{"compound": "ordered Cs0.5Li0.5AgBr2", "space_group": "I222", "method": "PET-OMAD-S (machine-learned potential)", "atomic volume [A^3/atom]": 30.9}
{"compound": "Zr5Ga", "space_group": "Cmmm", "method": "PET-OMat-S (machine-learned potential)", "wavenumber of the lowest-lying optical phonon at the Brillouin zone centre (negative if imaginary) [cm⁻¹]": 96.42}
{"compound": "La2SbO", "space_group": "P4/nmm", "method": "r²SCAN+rVV10", "bulk modulus B0 [GPa]": 78}
{"compound": "EuMg3SiN4", "space_group": "I41/a", "method": "DFT-r2SCAN", "net spin moment [μB per atom]": 0.78}
{"compound": "Co2FeGa", "space_group": "Fm-3m", "observed": "saturation moment per atom 1.292 μB", "method": "BEEF-vdW", "net spin moment [μB per atom]": 1.26}
{"compound": "(100)-oriented CaYSe2F surface", "space_group": "P4/nmm", "system": "4.0-Å-thick slab", "method": "DFT-HSE06", "surface electron affinity χ [eV]": 3.27}
{"compound": "C5H8F4N2O", "space_group": "C2/c", "system": "at a pressure of 2 GPa", "observed": "C5H8F4N2O (C2/c) at ambient pressure: volume 9.04 Å³/atom (93 K, diffraction)", "method": "rVV10", "atomic volume [A^3/atom]": 7.9}
{"compound": "RuAl3", "space_group": "I4/mmm", "system": "(111) surface", "method": "DFT-r2SCAN", "E_surf [J/m²]": 1.24}
{"compound": "ordered ZnSiAs0.5P1.5", "space_group": "C2", "system": "O replacing As", "method": "r²SCAN with HSE06 band edges", "ZPL energy for hole capture by the -1 charge state [eV]": 1.30, "relaxation energy for hole capture in charge state -1 [eV]": 0.69, "avg. phonon energy (h⁺ capture at q = -1) [meV]": 24, "lower bound on the electron–phonon coupling strength (Huang–Rhys S) for hole capture at defect charge -1": 29.0, "classical barrier height Eb for nonradiative h⁺ capture at q = -1 [eV]": 0.13, "emission maximum assuming radiative hole capture by a center of charge -1 [eV]": 0.61}
{"compound": "BaAu2InSe4", "space_group": "I222", "method": "r²SCAN+rVV10", "5p orbital population per In atom (occupied states)": 1.6, "4p orbital population per Se atom (occupied states)": 4.8, "normalized first moment of the occupied Se 4p projected density of states about EF [eV]": -2.51}
{"compound": "CaPb4Se5", "space_group": "I4/mmm", "system": "temperature: 600, bands: hse06, carriers: holes, doping: 19", "method": "derived from AMSET without the carriers' screening of phonons (r²SCAN's bands fitted to HSE06's, with spin-orbit coupling), and from the phonons' Boltzmann equation (r²SCAN+rVV10)", "p-type zT_max at 600 K with κ_lat extrapolated from 300 K": 0.61}
{"compound": "Ca3BiAs", "space_group": "Pmmn", "method": "HSE06 with spin–orbit coupling", "intrinsic a-axis conductivity per unit relaxation time (σa/τ) at T = 600 K [×10¹⁸ per Ω m s]": 0.0010, "intrinsic a-axis conductivity per unit relaxation time (σa/τ) at T = 900 K [×10¹⁸ per Ω m s]": 0.037, "undoped electrical conductivity over relaxation time along the b axis at 600 K [×10¹⁸ per Ω m s]": 0.00079, "undoped electrical conductivity over relaxation time along the b axis at 900 K [×10¹⁸ per Ω m s]": 0.025, "c-axis electrical conductivity per relaxation time σ/τ of the undoped material at 600 K [×10¹⁸ per Ω m s]": 0.00081, "c-axis electrical conductivity per relaxation time σ/τ of the undoped material at 900 K [×10¹⁸ per Ω m s]": 0.034}